DFT results

1. monoclinic iron orthotitanate (Fe$_{2}$TiO$_{4}$) (space group P2$_{1}$): r2SCAN+U CBM effective mass 5.40 m_e
2. hexagonal Sm$_{3}$TiSb$_{5}$ (space group P6$_{3}$/mcm): r2SCAN+rVV10 occupied Sb 5p band centre relative to E$_{F}$ -2.78 eV
3. TmPtAs (space group P63/mmc): r2SCAN elastic modulus c$_{11}$ 236 GPa, elastic modulus c$_{12}$ 161 GPa, elastic modulus c$_{13}$ 69.1 GPa, elastic modulus c$_{33}$ 153 GPa, elastic modulus c$_{44}$ 49.3 GPa
4. monoclinic TlCe(CO$_{3}$)$_{2}$ (space group C2/c): r2SCAN+U atomic volume 14.7 Å^3/atom
5. Ta2Ru2NiCo3 (space group C2/m): r2SCAN electron-phonon interaction constant lambda 0.324, electron MFP at 300 K 6.487 nm
6. orthorhombic Mg$_{3}$Zr$_{2}$In$_{3}$ (space group Pmmm): r2SCAN number of electrons in occupied 4d states per Zr atom 3.5, occupied Zr 4d band centre relative to E$_{F}$ -1.57 eV, number of electrons in occupied 5s states per In atom 1.2, occupied In 5s band centre relative to E$_{F}$ -6.02 eV, number of electrons in occupied 5p states per In atom 2.7, occupied In 5p band centre relative to E$_{F}$ -2.76 eV
7. orthorhombic Mg$_{8}$AuSn$_{2}$ (space group Immm): r2SCAN ε″ (interband, 0.5 eV) 38, ε″ (interband, 0.75 eV) 36, ε″ (interband, 1 eV) 33, ε″ (interband, 1.25 eV) 33, ε″ (interband, 1.5 eV) 53, ε″ (interband, 2 eV) 45
8. hexagonal lanthanum fluoride selenide (LaSeF) (space group P$\bar{6}$m2): r2SCAN (remark: without LO-TO splitting) highest optical phonon frequency at Γ 304 1/cm
9. tetragonal CaFeCoSiGe (space group P4mm): PBEsol magnetization M 0.18 μ_B/atom
10. cubic strontium hafnate: r2SCAN rate of change of the top mode's frequency with pressure 7.8 cm-1/GPa, Grüneisen constant of the highest-frequency vibration 2.30, minimum phonon Gruneisen parameter with a low-frequency cutoff of 50 cm-1 -2.8, bulk modulus of elasticity 174 GPa
11. hexagonal Mg$_{2}$Pt$_{2}$AlGa (space group P$\bar{6}$m2), periodic 1/1 multilayer: revTPSS electronic DOS in a window of about ±0.4 eV centered on the Fermi energy 0.303 states/eV per atom
12. orthorhombic oxygen difluoride (OF$_{2}$) (space group Pnma): HSE06 theoretical band gap E$_{g}$ 5.54 eV
13. monoclinic Ni$_{2}$GeS$_{3}$ (space group Cc): r2SCAN atomic volume 17.1 Å^3/atom
14. hexagonal EuCuAs(10$\bar{1}$2) slab (space group P6$_{3}$/mmc), top layer CuAs, then 2 Eu: r2SCAN E$_{vac}$ − E$_{F}$ 3.34 eV
15. monoclinic BaRhSn (space group C2/m): r2SCAN avg. Bader vol. (Ba) 28.4 Å3, avg. Bader vol. (Rh) 25.0 Å3, avg. Bader vol. (Sn) 32.2 Å3
16. HfZrS$_{2}$Te$_{2}$, sheet: rev-vdW-DF2 theoretical occupied-unoccupied gap 0.000 eV
17. rhombohedral Sc$_{2}$FeCo$_{3}$ (space group R$\bar{3}$m): r2SCAN compression modulus 138 GPa
18. monoclinic BaCrUO$_{6}$ (space group C2): r2SCAN+U local magnetic moment on Cr 1.65 μB, local magnetic moment on U 0.05 μB
19. wurtzite gallium nitride, Ru diffusing interstitially, +2 charge state: RPA+ on HSE06's orbitals (remark: At the highest saddle the closed shell isn't the lowest electronic state; If the spin changes on the way, to 2 unpaired electrons, the barrier in r2SCAN could be as low as 2.25 eV; If the spin changes on the way, to 2 unpaired electrons, the barrier in HSE06 could be as low as 2.46 eV; this method missed its lab check) migration barrier in the (0 0 1) plane 2.78 eV
20. monoclinic HfGeSe$_{6}$ (space group C2/m): r2SCAN+rVV10 energy above hull (E$_{hull}$) 105 meV atom⁻¹, atomisation energy per atom 3.96 eV per atom, density 6.08 g/cm3, formation energy per atom including spin-orbit coupling -0.592 eV per atom
21. tetragonal BeGeN$_{2}$ (space group P$\bar{4}$2c): evGW0 from r2SCAN evGW0 direct band gap 5.18 eV [experimental value: BeGeN2 (Pmc21): band gap 4.9 eV (powder, diffuse reflectance)]
22. monoclinic Ti$_{6}$Nb$_{2}$Al (space group C2/m): r2SCAN atomic volume 17.2 Å^3/atom
23. Sr3Au4Ga2 (space group C2/m): r2SCAN elastic modulus c$_{11}$ 70.3 GPa, elastic modulus c$_{12}$ 42.4 GPa, elastic modulus c$_{13}$ 37.3 GPa, elastic modulus c$_{22}$ 111 GPa, elastic modulus c$_{23}$ 40.3 GPa, elastic modulus c$_{33}$ 85.5 GPa
24. tetragonal Fe$_{3}$RhPt$_{2}$ (space group P4/mmm): r2SCAN + SOC MAE per unit volume -8.88 MJ/m³, MAE -1.5 meV per magnetic atom